In experiments on As1 O5 V1 (P21/c), the volume is 11.92 Å³/atom (298 K, diffraction). According to r2SCAN, As1 O5 V1 [P1] has a volume of 17.3 Å3/atom.